DFT-HSE06 run on CaVF4 (I41md) finished: computed band gap Eg = 3.43 eV
r²SCAN+rVV10 run on Au2MoS4 (P21/m) finished: computed band gap Eg = 0.32 eV
DFT-r2SCAN run on Cs3Li2GaMo4O16 (I-42d) finished: computed band gap Eg = 4.64 eV
DFT-r2SCAN run on GaAsO3 (Cm) finished: computed band gap Eg = 3.41 eV
DFT-HSE06 run on LiCuP3O9 (P-1) finished: computed band gap Eg = 4.53 eV
DFT-PBEsol run on IrCo2(11-20) (P-6m2), 6.5-Å-thick slab (remark: not the ground state) finished: computed band gap Eg = 0.00 eV
PBEsol+DMFT run on NiTi martensite, [100]–[010] shear strain: +3.6% finished: computed band gap Eg = 0.00 eV [experiment: unstrained NiTi (martensite, P21/m): band gap = 0 eV (metallic, no gap)]
DFT-r2SCAN run on Pd2Si (R-3m) finished: computed band gap Eg = 0.00 eV [experiment: Pd2Si (P-62m): band gap = 0 eV (a metal, no gap)]
HSE12 run on ScPdGa (P-6m2) finished: computed band gap Eg = 0.00 eV
DFT-PBEsol run on Ag6PNbS8 (P-4m2) finished: computed band gap Eg = 1.46 eV
r²SCAN+U+rVV10 run on K2FeSnCl6 (P-1) finished: computed band gap Eg = 2.75 eV
HSE12s+SOC run on Pt4AgPdPb2 (I4/mmm) finished: computed band gap Eg = 0.00 eV
DFT-HSE06 run on Ti6Sn2O (P-3m1) finished: computed band gap Eg = 0.00 eV
DFT-HSE06 run on Co3Ni12Ga (P4/mmm) finished: computed band gap Eg = 0.00 eV
r²SCAN+U run on TlCoGaO4 (Imma) finished: computed band gap Eg = 0.62 eV
r²SCAN+U run on Sr2CoSbO6 (C2/m) finished: computed band gap Eg = 1.58 eV
RS-DDH run on NbSbO5 (P4/n) finished: computed band gap Eg = 4.31 eV
DFT-HSE06 run on K3Au2Br5 (I4/mmm) finished: computed band gap Eg = 1.09 eV
HISS+SOC run on hexagonal W2N3, +1.2% [0001] uniaxial strain finished: computed band gap Eg = 0.00 eV
r²SCAN0 run on PbO (P4/nmm) finished: computed band gap Eg = 3.25 eV [experiment: band gap = 1.9 eV (tetragonal, indirect)]
evGW0@r²SCAN run on BeCd3TeS3 (R3m) finished: computed band gap Eg = 2.28 eV
r²SCAN+U run on Y2MnPdO6 (P21/c) finished: computed band gap Eg = 0.53 eV
HISS run on ferroelectric LiNbO3, [0001]–[1-100] shear strain: +2.4% finished: computed band gap Eg = 5.78 eV [experiment: unstrained LiNbO3 (R3c): band gap = 4.0 eV (approximate value)]
DFT-HSE06 run on NiPt2Te6 (C2/m) finished: computed band gap Eg = 0.00 eV
DFT-r2SCAN run on orthorhombic perovskite KNbO3, (010) biaxial strain, ε = -0.8% finished: computed band gap Eg = 2.52 eV
DFT-HSE06 run on Nb2Co5Rh (I4/mmm) finished: computed band gap Eg = 0.00 eV
DFT-HSE06 run on TaNb2Mn3 (P4/mmm) finished: computed band gap Eg = 0.00 eV
DFT-HSE06 run on Cs3RbCu2P2 (Pm), (100) biaxial strain, ε = -3.6% finished: computed band gap Eg = 1.61 eV
DFT-HSE06 run on elpasolite Cs2KTbCl6 (remark: 4f levels left out) finished: computed band gap Eg = 6.60 eV
r²SCAN0 run on MgZn2O3 (P3m1) finished: computed band gap Eg = 4.00 eV [experiment: MgZn2O3 (alloy, P63mc): band gap = 3.99 eV (film, optical transmission)]
r²SCAN+rVV10 run on CsRbCdBr4 (Ama2) finished: computed band gap Eg = 4.05 eV
DFT-r2SCAN run on ZnGaAl5 (P4/mmm) finished: computed band gap Eg = 0.00 eV